First-principles data

Calculations on Ba2NbSbO6 in Pmmn, no. 59 with r²SCAN yield a volume of 16.2 Å³ per atom. Calculations on PtCuZn3Sn2 in P63/mmc with r²SCAN yield a volume of 17.6 Å³ per atom. Calculations on trimagnesium dinitride in P6_3/mmc, no. 194 with r²SCAN yield a volume of 12.5 Å³ per atom. With GGA-PBEsol, we obtain for In2S2Se in Imm2, no. 44 a volume of 26.6 Å³ per atom. Calculations on KAu2AsS4 in I222, no. 23 with r2SCAN+rVV10 yield a volume of 25.2 Å³ per atom. Calculations on C2H8CdI2N4Se2 in P2_1/c, no. 14 with r2SCAN+D3(BJ) yield a volume of 16.2 Å³ per atom. With r2SCAN+rVV10, we obtain for CuMg5Cl12 in C2/m a volume of 21.9 Å³ per atom. With r²SCAN, we obtain for alpha-anhydrous magnesium sulfate a volume of 11.0 Å³ per atom. Measurements on MgSO4 (Cmcm) find a volume of 10.96 Å³/atom (4 K, diffraction). Calculations on Ga2AlPAs2 in P3m1, no. 156 ((0001) in-plane biaxial strain of +0.75%) with PET-OMat-S (machine-learned potential) yield a volume of 23.0 Å³ per atom. With optB88-vdW, we obtain for Ti2Co3Ir2Pt in C2/m a volume of 13.3 Å³ per atom. Calculations on Zr4N in Cmce, no. 64 with r²SCAN yield a volume of 19.5 Å³ per atom. Calculations on strontium hexafluorogermanate in R-3, no. 148 with r²SCAN yield a volume of 15.0 Å³ per atom.